Simulation summary

## NbMnP (Pnma)
r2SCAN results
average spin moment per Mn atom including induced moments: 2.32 μB

## Sc<sub>4</sub>NiRh<sub>2</sub>Au (R-3m)
r2SCAN results
computed electronic band gap: 0.00 eV

## KMo<sub>2</sub>O<sub>2</sub>F<sub>9</sub> (P2/c)
r2SCAN + spin-orbit coupling results
spin-orbit-induced spin splitting in the valence band: 0.00 meV
valence-band spin-splitting constant: 0.00 eV Å
conduction-band spin splitting: 0.00 meV
coefficient α of the linear-in-k spin splitting in the conduction band: 0.00 eV Å

## Cs<sub>2</sub>ZnTiSe<sub>4</sub> (Fddd)
r2SCAN+rVV10 results
V/N: 33.1 Å³/atom

## Y<sub>2</sub>Ag<sub>2</sub>Ga (Cmmm)
HSE06 results
θ<sub>D</sub> from the mean sound velocity: 227.9 K

## HfZr<sub>3</sub>Si<sub>2</sub> (Fmm2)
r2SCAN results
unscreened intraband plasma energy: 3.52 eV
minimum Drude plasma frequency over polarization directions: 2.74 eV
lowest plasmon excitation energy: 17.98 eV
solar absorptance of an opaque sample: 45 %
luminous transmittance T<sub>lum</sub> for a 10 nm thin film: 25 %
width of the photon-energy range with hyperbolic dispersion: 0.00 eV

## Sc<sub>7</sub>Pt<sub>2</sub>S<sub>2</sub> (C2/m)
r2SCAN results
magnetization M: 0.00 μB per atom

## ZnV3O(PO4)3 (P21)
r2SCAN+U results
m<sub>h</sub>* (∥ b): 5.0 m_e

## Sr6Bi2P (P21/c)
r2SCAN+rVV10 shifted to the HSE06 gap results
direct-transition absorption coefficient α(589 nm): 27 per μm

## MgRuBi (P4/nmm)
r2SCAN results
Fermi-level DOS including spin-orbit effects: 0.61 per eV per atom

## TlRhO<sub>2</sub> (P2<sub>1</sub>/m)
r2SCAN+rVV10 results
E above hull: 15 meV/atom
E<sub>coh</sub>: 4.30 eV atom⁻¹
crystallographic density D<sub>x</sub>: 9.44 g cm⁻³
SOC-corrected formation energy: -0.807 eV atom⁻¹

## Ni<sub>14</sub>AlAs (P4/mmm)
r2SCAN + spin-orbit coupling results
spin-only saturation magnetization μ₀M_s: 0.53 T

## F-43m AlAs(110) on a F-43m SiGe(110) substrate
r2SCAN+rVV10 results
remark: not checked against measurements
valence-band offset (film minus the substrate): -0.90 eV
conduction-band offset (film minus the substrate): 0.09 eV

## chalcopyrite CuGaTe<sub>2</sub>
DD-RSH-CAM with spin-orbit coupling results
computed electronic band gap: 1.41 eV
experiment: band gap 1.23 eV (chalcopyrite)

## K<sub>3</sub>Ba<sub>2</sub>PuO<sub>6</sub> (C2/m)
r2SCAN results
computed electronic band gap: 1.34 eV

## Pd2SnO6 (C2/m), at 300 K
r2SCAN+rVV10 results
wavenumber below which modes carry 50% of the heat in a polycrystal with 100 nm grains: 151 cm-1
wavenumber below which modes carry 90% of the heat in a polycrystal with 100 nm grains: 256 cm-1

## Ca<sub>3</sub>Ni<sub>4</sub>Si<sub>4</sub> (Immm)
PBEsol results
formation energy from the elements: -0.60 eV atom⁻¹

## BaAg<sub>2</sub>GeSeS<sub>3</sub> (P1)
r2SCAN+rVV10 and r2SCAN results
maximum thickness-shear-mode (TSM) coupling coefficient k²: 1.2 %
maximum e<sub>31</sub>,f: 0.26 C/m2
highest figure of merit for piezoelectric energy harvesting: 0.53 GPa

## Li<sub>2</sub>CdSiSe<sub>4</sub> (I-42m)
r2SCAN results
formation energy from the elements: -0.97 eV atom⁻¹

## LTT La<sub>2</sub>NiO<sub>4</sub>
r2SCAN results
Neel temperature: 240 K
T<sub>MF</sub>: 530 K
Curie–Weiss temperature: -488 K
spin wave (SW) bandwidth W<sub>SW</sub>: 155 meV
experiment: La2NiO4 (Cmce): Néel temperature 320 K (roughly, in a field of 1 T, by SQUID magnetometry, on a single crystal); La2NiO4 (phase not stated): Curie-Weiss temperature -500 K (approximate, from high-temperature Curie-Weiss region above 200 K)

## wurtzite AlN, V<sub>Al</sub>-C<sub>N</sub> associate
PBE0 results
remark: C_N–v_Al(+4) can rearrange into a lower defect; C_N–v_Al(+4) may not be converged; C_N–v_Al(+3) can rearrange into a lower defect; C_N–v_Al(+3) may not be converged; C_N–v_Al can rearrange into a lower defect
ε(3+/4+) − E<sub>v</sub>: 1.23 eV

## Ni<sub>3</sub>GeSe<sub>2</sub> (P6<sub>3</sub>/mmc)
PBEsol+DMFT results
largest lasting magnetic moment of any d shell in the paramagnetic regime: 0.148 μB
max. instantaneous d moment: 1.027 μB
m*/m<sub>band</sub>: 1.406

## AuIn<sub>3</sub>Ga<sub>3</sub>Ge<sub>2</sub> (P-62m)
r2SCAN results
Ga 4s electron count per atom (filled states): 1.3
centroid of the occupied Ga 4s PDOS (E<sub>F</sub> = 0): -5.52 eV
Ga 4p electron count per atom (filled states): 1.9
centroid of the occupied Ga 4p PDOS (E<sub>F</sub> = 0): -4.34 eV
Ge 4s electron count per atom (filled states): 1.4
centroid of the occupied Ge 4s PDOS (E<sub>F</sub> = 0): -8.06 eV

## TaRhP (P-62m)
r2SCAN results
mean Ta Bader volume: 13.1 Å³
mean Rh Bader volume: 15.2 Å³
mean P Bader volume: 14.3 Å³